Simulation summary

PBE+D3 gives omeiite (OsAs2) in Pnnm a theoretical band gap E_g of 0.68 eV. Measurements on it find an optical gap of 0.9 eV (at 300 K, by optical reflection, on a polycrystal).

r²SCAN gives Y4IrCd in F-43m an incompressibility of 65 GPa.

r²SCAN+U shifted to the HSE06 gap predicts that CeUCl6 in P-6 has a n_o(589 nm) of 1.89 and a refractive index for 589 nm light polarised parallel to the c-axis of 1.94.

r²SCAN+U ΔSCF, scaled to measurement gives CsRb2CaH5 in Immm an estimated lowest 4f→5d absorption energy of Ce³⁺ of 2.16 eV.